{"formula": "Ca3Pt4Si4", "sg": "Immm", "xc": "r²SCAN", "spectral extent of optical hyperbolicity [eV]": 0.00, "mean ε2 over 800–2500 nm (interband only, no Drude term)": 39}
{"formula": "Zn₂GaO₅B (001)", "sg": "Pbam, no. 55", "xc": "r²SCAN", "surface ionization energy [eV]": 6.2}
{"formula": "delafossite FeCuO₂", "sg": "R3̄m, no. 166", "xc": "Boltzmann equation in r2SCAN+U", "remark": "without scattering by spins", "ratio of maximum to minimum directional lattice thermal conductivity at room temperature from the Boltzmann transport equation with r2SCAN+U": 1.90, "lowest directional κL at room temperature (r2SCAN+U, phonon BTE) [W m⁻¹ K⁻¹]": 17.14, "r2SCAN+U direction-averaged lattice thermal conductivity κL at room temperature [W m⁻¹ K⁻¹]": 22.3, "measured": "thermal conductivity = 6 W/(m K) (304 K)"}
{"formula": "Al₃Ba₄Ge₅", "sg": "P6̄m2, no. 187", "xc": "r²SCAN", "worst-axis resistivity scaling figure of merit ρ0 × λ [×10⁻¹⁶ Ω m²]": 88.4}
{"formula": "La2W4Pb3SiC2", "sg": "I4mm", "xc": "mBEEF", "E_form [eV per atom]": 0.1}
{"formula": "ZrSc₃B₈", "sg": "P6/mmm, no. 191", "xc": "r²SCAN", "mean atoms-in-molecules (AIM) basin volume for Sc [Å³]": 9.4, "mean atoms-in-molecules (AIM) basin volume for Zr [Å³]": 11.9, "mean atoms-in-molecules (AIM) basin volume for B [Å³]": 10.2}
{"formula": "Nb₃.₆₆₇V₁.₃₃₃Se₄", "sg": "I4/m, no. 87", "case": "statistically disordered mixed crystal", "xc": "r²SCAN", "average sphere-integrated spin moment magnitude per Nb atom [Bohr magnetons]": 0.09, "average sphere-integrated spin moment magnitude per V atom [Bohr magnetons]": 1.41}
{"formula": "Al2TiBr8", "sg": "Pnnm", "case": "at 300 K", "xc": "r2SCAN+U+rVV10", "median speed of the phonons responsible for heat conduction along the easiest heat-flow direction [km s⁻¹]": 1.2, "median τph (heat carriers, highest-κ direction) [ps]": 5.0}
{"formula": "TmHoGeBr₂", "sg": "P3m1, no. 156", "xc": "HSE", "remark": "4f levels left out", "theoretical Eg (monolayer) [eV]": 0.54}
{"formula": "Rb2Y4Cu4S9", "sg": "C2/m", "xc": "HSE", "theoretical Eg [eV]": 1.9}
{"formula": "HfWO₄", "sg": "P2₁3, no. 198", "xc": "GGA-PBEsol", "V/N [Å³/atom]": 10}
{"formula": "PbNa₃CsO₄", "sg": "P1̄, no. 2", "xc": "r2SCAN with spin–orbit coupling", "spin-splitting energy ΔE (VB) [meV]": 0.00, "valence-band spin-splitting strength αv [eV Å]": 0.00, "conduction-band spin splitting Δc [meV]": 0.00, "coefficient α of the linear-in-k spin splitting in the conduction band [eV Å]": 0.00}
{"formula": "Tl2SnF6", "sg": "P-3m1", "case": "holes", "xc": "HSE06 with spin–orbit coupling", "thermopower at room temperature for a doping level of 1e+18 cm⁻³ [uV/K]": 826, "thermopower at room temperature for a doping level of 1e+19 cm⁻³ [uV/K]": 628, "thermopower at room temperature for a doping level of 1e+20 cm⁻³ [uV/K]": 429, "thermopower at room temperature for a doping level of 1e+21 cm⁻³ [uV/K]": 228}
{"formula": "Fe₈La₄Ca₃Ba₉O₃₀", "sg": "P1, no. 1", "xc": "r2SCAN+U", "average Bader charge of Ba [e]": 1.56, "average Bader charge of Ca [e]": 1.59, "average Bader charge of La [e]": 2.11, "average Bader charge of Fe [e]": 1.73, "average Bader charge of O [e]": -1.37}
{"formula": "InGaAlVAs4", "sg": "Pm", "case": "+0.8% uniaxial strain along [100]", "xc": "LDA", "magnetic moment per atom [μ_B/atom]": 0.2}
{"formula": "Al₇Ni₂Co₅", "sg": "P1̄, no. 2", "case": "neutral vacancy on the nickel sublattice, 28-atom cell, from the pure elements", "xc": "r2SCAN+rVV10", "remark": "doubtful: it includes the strain energy of another functional's geometry", "formation energy E_f [eV]": 1.5}
{"formula": "SnHf₇O₁₆", "sg": "P1, no. 1", "case": "vacancy on the oxygen sublattice", "xc": "the study of a defect in HSE06 (with r2SCAN's lattice and size correction)", "HSE06 donor charge transition level below the conduction band minimum [eV]": 2.29, "depth of the deepest anion vacancy level from the nearest band edge (HSE06) [eV]": 2.29}
{"formula": "PtSc6O12", "sg": "R-3", "xc": "r²SCAN", "worst-axis resistivity scaling figure of merit ρ0 × λ [×10⁻¹⁶ Ω m²]": 191, "spin polarization P of the electric current [%]": -100}
{"formula": "CaScPt2Zn2", "sg": "P-3m1", "xc": "r²SCAN", "B0 [GPa]": 81}
{"formula": "OsPuRbO₆", "sg": "Imma, no. 74", "xc": "HSE", "theoretical Eg [eV]": 0.6}
{"formula": "GeSi₂", "sg": "R3̄m, no. 166", "xc": "HSE", "theoretical min. direct gap [eV]": 1.57}
{"formula": "NiB", "sg": "Pnma, no. 62", "xc": "r²SCAN", "reflectivity at 450 nm [%]": 46, "reflectivity at 550 nm [%]": 48, "reflectivity at 633 nm [%]": 50, "reflectivity at 650 nm [%]": 50}
{"formula": "NiPtMoMn", "sg": "Pmmm, no. 47", "xc": "MACE-MPA-0 (machine-learned potential)", "wavenumber of the lowest-lying optical phonon at the Brillouin zone centre (negative if imaginary) [1/cm]": 103.0}
{"formula": "Cu₄PdTi", "sg": "F4̄3m, no. 216", "xc": "r²SCAN", "B0 [GPa]": 172}
{"formula": "tellurantimony (Sb₂Te₃)", "xc": "r2SCAN with spin–orbit coupling", "remark": "The undoped crystal's own electrons and holes change the coefficient by 10 μV/K or more up to 10¹⁸ per cm³ at 300 K, up to 10¹⁹ at 600 K and up to 10²⁰ at 900 K, and the second set's often at heavier doping and lower temperature too. Those values hang on the gap, and on giving electrons and holes the same relaxation time. r2SCAN usually makes a gap too narrow. HSE06 gives these bands a gap of 0.04 eV", "intrinsic Saa(600 K) [uV/K]": 21, "intrinsic Saa(900 K) [uV/K]": 13, "intrinsic Scc(300 K) [uV/K]": 260, "intrinsic Scc(600 K) [uV/K]": 256, "intrinsic Scc(900 K) [uV/K]": 183}
{"formula": "CSi₁₁", "sg": "P3m1, no. 156", "xc": "GFN1-xTB (tight binding)", "V/N [Å³/atom]": 20}
{"formula": "Nb₅Si₃B", "sg": "P6₃/mcm, no. 193", "xc": "r²SCAN", "plasma energy ħω_p [eV]": 3.54, "rms Fermi velocity ⟨v_F²⟩^(1/2) [×10⁵ m/s]": 3.92, "ρ0λ product [×10⁻¹⁶ Ω m²]": 16.4, "smallest intraband plasma frequency [eV]": 3.37, "ħω_p (max) [eV]": 3.84, "resistivity × MFP along the best axis [×10⁻¹⁶ Ω m²]": 14.4}
{"formula": "CeTlK₂Br₆", "sg": "P2₁/c, no. 14", "xc": "r2SCAN+U", "zz component of the K electric-field-gradient tensor in its principal axis system [×10²¹ V/m²]": 0.97, "EFG asymmetry parameter η at the K site": 0.77, "magnitude of e²qQ/h at the K site [MHz]": 1.41, "highest K NQR frequency [MHz]": 0.770, "zz component of the Tl electric-field-gradient tensor in its principal axis system [×10²¹ V/m²]": -3.36, "EFG asymmetry parameter η at the Tl site": 0.52}
{"formula": "beta-Al₂Ca₃N₄", "case": "manganese substitutional on aluminum", "xc": "r2SCAN with HSE06 band edges", "no-phonon line energy for electron trapping by the defect in charge state +1 [eV]": 2.06, "Franck–Condon relaxation energy on electron trapping by the +1 charge state [eV]": 0.79, "mean phonon energy Eph for capture of an electron by the +1 charge state [meV]": 71, "lower limit on the Huang–Rhys factor for electron capture by a center of charge +1": 11.1, "classical energy barrier to non-radiative electron capture by the defect in charge state +1 [eV]": 0.51, "photoluminescence peak energy for radiative recombination of a conduction-band electron with the defect in charge state +1 [eV]": 1.27}
{"formula": "La₄O₄SeS₂", "sg": "Amm2, no. 38", "xc": "r²SCAN", "vibrational free energy at 50 K [meV/atom]": 42, "vibrational free energy at 100 K [meV/atom]": 39, "vibrational free energy at 200 K [meV/atom]": 24, "vibrational free energy at 298 K [meV/atom]": 0.0, "vibrational free energy at 600 K [meV/atom]": -117, "vibrational free energy at 1000 K [meV/atom]": -330}
{"formula": "PbLiCsSe₂", "sg": "C2/m, no. 12", "xc": "PBEsol+D3", "electron band mass [m_e]": 0.45}
{"formula": "vacancy-ordered double perovskite Cs₂TeI₆", "case": "vacancy on the tellurium sublattice", "xc": "r2SCAN+rVV10 with HSE06 band edges", "emission FWHM at room temperature for electron capture in charge state +1 [eV]": 0.47}